First-principles data

Within r2SCAN with HSE06 band edges, a Cu-on-Be antisite in kesterite Cu2BeSnSe4 (in the growth that favours it most) (remark: further charges may be stable) is found to have a formation energy at the VBM for charge state -1 of 0.81 eV.

YRu3AlSn in #194 was studied in HSE06 (remark: doubtful: it includes the strain energy of another functional's geometry), where its energy relative to the P-6m2 ordering equals 19.14 meV/atom.

A neutral Ga interstitial in Zr6NiGa2 in P-62m (27-atom cell) was studied in r2SCAN+rVV10, where its mean density of states in a window of roughly ±0.4 eV centred on E_F equals 0.881 states/eV per atom.

Within r²SCAN, wurtzite ZnTe in P63mc (+5.4% shear strain between [1-100] and [11-20]) is found to have a strain energy per atom of 6.400 meV/atom and a τ_shear of 1.325 GPa.

Within HSE06, Be3HgS4 in #215 (on the lattice of Be3HgSe4) is found to have a nearest-neighbor distance averaged over all atoms of 2.317 Å and a mean distance d_avg of the 4 nearest atoms from the S site of 2.352 Å.

Mg3Zn3Al8 in #71 was studied in r²SCAN, where its occupation n_3d per Zn atom equals 9.9, its occupied Zn 3d band center relative to the Fermi level equals -8.03 eV, its occupation n_3p per Al atom equals 2.6 and its occupied Al 3p band center relative to the Fermi level equals -3.72 eV.

L12 NbIr3 was studied in r²SCAN (remark: metallic, and in good metals electrons carry most of the heat), where its electronic heat conductivity λ_e at 300 K by the Wiedemann–Franz–Lorenz law equals 94 W m-1 K-1, its B/G ratio equals 1.52, its speed of longitudinal sound waves equals 5.82 km/s, its transverse elastic wave velocity v_t equals 3.45 km/s, its average sound speed v_avg equals 3.82 km/s, its Debye temperature equals 463 K and its amorphous limit of the lattice thermal conductivity equals 1.2 W m-1 K-1.

NaInRuH6 in #149 was studied in PBEsol, where its lowest optical-branch frequency at the BZ center (negative for an imaginary mode) equals 102.7 cm⁻¹.

Measurements on BaYMn2O5 (P4/nmm) find a volume of 13.08 Å³/atom (diffraction). Within r²SCAN, BaYMn2O5 in #123 is found to have a cell volume per atom of 12.8 A^3/atom.

Within r²SCAN, V3W in #63 is found to have an average Bader charge of V of 0.41 e and an average Bader charge of W of -1.24 e.

Within r2SCAN+U, Ca4CoO6 in #167 is found to have a total magnetic moment per atom of 0.00 μ_B/atom.

Within r²SCAN, LaScHfPt2 in #119 (remark: metallic, and in good metals electrons carry most of the heat) is found to have a B/G ratio of 4.12, a speed of longitudinal sound waves of 3.70 km/s, a transverse elastic wave velocity v_t of 1.59 km/s, an average sound speed v_avg of 1.79 km/s, a Debye temperature of 188 K and an amorphous limit of the lattice thermal conductivity of 0.47 W m-1 K-1.

Within r²SCAN, Ca2NF in I41/amd is found to have an E_form of -2.27 eV per atom.

Within r2SCAN+rVV10 with HSE06 band edges, an Au(110) contact on Cu2MgSiSe4(110), coincidence cell 3 (remark: this method failed a lab check: a barrier's change between two metals on one substrate) is found to have an n-type barrier height of 1.19 eV and a p-type barrier height of 0.930 eV.

In3Al4P4As3 in #160 was studied in MACE-MPA-0 (machine-learned potential), where its bulk elastic modulus equals 75 GPa.

The (010) surface of Rb4Au2O in C2/m (4.3 Å film) was studied in r2SCAN+D3(BJ), where its surface electron affinity χ equals 0.79 eV.

Si on C's site in 4H-SiC in P63mc (site 2a at 0 0 0.19) was studied in DD-RSH-CAM (remark: further charges may be stable), where its emission FWHM at 300 K for electron capture in charge state +1 equals 0.43 eV.

Within mTASK, GdScO3 in #194 is found to have a maximum local spin moment of 6.763 Bohr magnetons.

rhombohedral Bi2Se3 in R-3m (-3% uniaxial strain along [0001]) was studied in GFN1-xTB (tight binding), where its lowest optical-branch frequency at the BZ center (negative for an imaginary mode) equals 46.97 cm⁻¹.

Within r2SCAN with HSE06 band edges, N replacing O in R-Nb2O5 (site 4i at 0.15 0 0.51) is found to have a triple donor level (3+/2+) above E_v of 1.90 eV and a triple donor level (3+/2+) below E_c of 1.83 eV.

TiV3O8 in P1 was studied in r2SCAN+U shifted to the HSE06 gap, where its long-wavelength refractive index equals 2.36, its high-frequency dielectric constant equals 5.57, its 589 nm refractive index equals 2.62, its birefringence in the long-wavelength limit equals 0.154, its Δn(589 nm) equals 0.198 and its photon energy at which the direct absorption coefficient reaches 1 μm⁻¹ equals 2.35 eV.

F replacing O in Sr4Nb2O9 in #176 (site 6h at 0.45 0.04 0.25, in the growth that favours it most) was studied in r2SCAN with HSE06 band edges, where its formation energy at the VBM for charge state +1 equals -2.98 eV, its formation energy at the VBM for charge state 0 equals 1.22 eV and its formation energy at the VBM for charge state -1 equals 5.83 eV.

Mobile electrons in Cu2O in #224 was studied in HSE06 + SOC, where its (S²σ/τ)_max at T = 300 K equals 3.9 ×10¹⁰ W/(m K² s), its (S²σ/τ)_max at T = 600 K equals 11 ×10¹⁰ W/(m K² s) and its (S²σ/τ)_max at T = 900 K equals 26 ×10¹⁰ W/(m K² s).

K2IrH6 in #225 was studied in r²SCAN, where its cohesive energy with SOC equals 2.69 eV per atom.

Within r2SCAN shifted to the HSE06 gap, Rb2Al2O(AsO4)2 in #2 is found to have a 589 nm refractive index along an indicatrix axis inclined at 18° to a of 1.58, a refractive index for 589 nm light polarised at an angle of 41° to the b-axis of 1.59 and an index of refraction at 589 nm for light polarized 48° from the c-axis of 1.61.

Cs4KLiGa2F12 in #166 was studied in r²SCAN, where its magnitude of the Li quadrupole coupling constant equals 0.085 MHz, its highest zero-field quadrupole resonance frequency of the Li nuclei equals 0.042 MHz, its main component V_zz of the EFG tensor at Ga equals -0.56 ×10²¹ V/m², its asymmetry parameter η of the Ga EFG tensor equals 0.00, its magnitude of the Ga quadrupole coupling constant equals 2.33 MHz and its highest zero-field quadrupole resonance frequency of the Ga nuclei equals 1.16 MHz.

Within r²SCAN, monoclinic K3NaCr2O8 is found to have a maximum phonon frequency of 1020 cm⁻¹, an average phonon frequency of 341 cm⁻¹, a θ_D (from mean phonon frequency) of 654 K, a widest phononic band gap of 474 cm⁻¹, a phonon zero-point energy E_ZP of 63.4 meV/atom and a c_v at 298 K of 0.728 J g⁻¹ K⁻¹.

Within r²SCAN, Ba8La4Cu12O27 in #12 is found to have a total magnetic moment per atom of 0.00 μ_B/atom.

Within HSE06, RbCsZn2As2 in #164 is found to have a lowest optical-branch frequency at the BZ center (negative for an imaginary mode) of 42.27 cm⁻¹.

Within r²SCAN, Pd7SbP2 in #139 is found to have a G-modulus of 31.1 GPa, a Young's modulus (Y) of 87.9 GPa, a negative ratio of transverse to axial strain of 0.41, a volumetric mass density of 9.85 g/cc, a modulus of hydrostatic compression of 164 GPa and a universal anisotropy factor A_U of 4.2.

The Cu interstitial in β-Ga2O3 was studied in r2SCAN with HSE06 band edges, where its E_ZPL (electron capture, initial charge +2) equals 2.90 eV, its reorganisation energy λ for electron capture by a centre of charge +2 equals 1.08 eV, its average phonon energy for electron capture in charge state +2 equals 57 meV, its lower bound to the Huang-Rhys S factor for electron capture at a centre in charge state +2 equals 18.8, its classical electron capture barrier ΔE_b (initial charge +2) equals 0.76 eV and its luminescence peak if a centre of charge +2 captures an electron radiatively equals 1.82 eV.

Cs3RbPb5Po(CO3)4F4 in #160 was studied in r²SCAN, where its E_form equals -1.81 eV per atom.